Calculated properties

formula, symmetry, case, functional, remark, result, experiment
K4Cl3F, Pm-3m, -, GGA-PBEsol, -, cell volume per atom 28.0 Å³ per atom, -
CsIr2P2, "I4/mmm, #139", -, r2SCAN meta-GGA, -, theoretical band gap E_g 0.00 eV, -
zinc blende silicon carbide, -, +0.8% uniaxial strain parallel to [110], GFN1-xTB (tight binding), doubtful, electron band mass 0.43 mₑ, "unstrained SiC (3C, F-43m): electron mass 0.32 m_e (conductivity)"
LaPt2Al, "Pnma, #62", -, r2SCAN meta-GGA, -, cell volume per atom 19.9 Å³ per atom, -
RbNaZnTe2, "Cccm, #66", -, r2SCAN+rVV10, without LO-TO splitting, maximum zone-center phonon frequency (no LO-TO splitting) 223 cm-1, -
thallium perrhenate, "I-42m, #121", -, r2SCAN meta-GGA, -, cell volume per atom 20.4 Å³ per atom, TlReO4 (P21/c): volume 18.22 Å³/atom (diffraction)
GaS, Pnnm, -, r2SCAN meta-GGA, -, theoretical density 3.70 g/cm^3; decomposition energy (negative if stable) 65 meV per atom, "GaS (hexagonal (lamellar), P63/mmc): density 3.86 g/cm³"
PbAg2S2, P-3m1, -, GGA-PBEsol, -, bulk modulus B_0 71 GPa, -
InAl3Se5, "R32, #155", -, HSEsol, -, theoretical band gap E_g 1.90 eV, -
calcium metatantalate, "P-31m, #162", -, PET-OMAD-S (machine-learned potential), -, isotropic shear modulus μ (Hill approximation) 51.80 GPa; isotropic Young's modulus in the Voigt–Reuss–Hill (VRH) scheme 134.1 GPa; elastic stiffness c11 261.0 GPa; elastic stiffness c12 133.8 GPa; elastic stiffness c13 57.65 GPa; elastic stiffness c33 104.6 GPa, -
TlSc2InS4, "R-3m, #166", -, r2SCAN+rVV10, -, theoretical density 4.90 g/cm^3; decomposition energy (negative if stable) 42 meV per atom; atomisation energy per atom 4.76 eV/atom, -
TlPbPS4, "Pnma, #62", -, r2SCAN+rVV10, -, ΔE_f -0.55 eV/atom, -
Zr5Ir3B, "P6_3/mcm, #193", -, "a learned potential, quasi-harmonic to first order, on a structure that the potential relaxed and DFT didn't", -, linear thermal expansion coefficient α_c at 300 K calculated with a machine learning interatomic potential 16.2 ppm/°C, -
K2Hf2CBi2, I4/mmm, -, HSE06 with spin-orbit coupling, -, E_g (HSE06+SOC) 0.00 eV, -
Ca122, "I4/mmm, #139", -, r2SCAN meta-GGA, -, cell volume per atom 18.6 Å³ per atom, -
rock salt lead telluride, "Fm-3m, #225", -, PET-OMAD-S (machine-learned potential), -, cell volume per atom 33.4 Å³ per atom, volume 33.90 Å³/atom (diffraction)
lithium, "Im-3m, #229", -, GGA-PBEsol, -, average DOS within approximately ±0.2 eV of the Fermi level 0.480 states/eV per atom; average v_F 8.381 10⁵ m/s; isotropic shear modulus μ (Hill approximation) 4.32 GPa; isotropic Young's modulus in the Voigt–Reuss–Hill (VRH) scheme 11.72 GPa; elastic stiffness c11 14.68 GPa; elastic stiffness c12 13.18 GPa, "shear modulus 4.3 GPa (bcc), Young's modulus 11.47 GPa (bcc, 83 K), C11 13.5 GPa (bcc, 298 K), C12 11 GPa (A2, single crystal, 298 K, adiabatic)"
Na2LiSn, P63/mmc, -, r2SCAN meta-GGA, the magnetic order is undecided, net magnetization 0.05 Bohr magnetons per atom, -
ZrIrSn, P-62m, -, GGA-PBE, -, theoretical density 11.39 g/cm^3; decomposition energy (negative if stable) 17 meV per atom; atomisation energy per atom 6.29 eV/atom; total DOS at the Fermi energy 0.16 per eV per atom, -
Be2P2S6, "P-1, #2", -, r2SCAN+rVV10, -, theoretical density 2.42 g/cm^3; decomposition energy (negative if stable) 84 meV per atom; atomisation energy per atom 3.87 eV/atom, -
HfVGe2, "P4/mmm, #123", -, SevenNet-0 (machine-learned potential), not the ground state; without LO-TO splitting, maximum zone-center phonon frequency (no LO-TO splitting) 267 cm-1, -
SbSeBr, Pnma, -, "r2SCAN+rVV10 with independent particles and HSE06's gap, at 589 nm", -, birefringence at 589 nm (if below the direct band gap) 0.536; index of refraction at λ = 589 nm (if hν is below the direct bandgap) 3.46, -
ordered Sc0.5Al0.5N, "R3m, #160", +0.5% uniaxial strain parallel to [1-100], GGA-PBE, doubtful, electron band mass 1.77 mₑ, -
hexagonal potassium antimonide, -, -, r2SCAN+rVV10, -, theoretical density 2.36 g/cm^3; decomposition energy (negative if stable) -67 meV per atom; atomisation energy per atom 1.94 eV/atom, density 2.35 g/cm³ (Na3As type)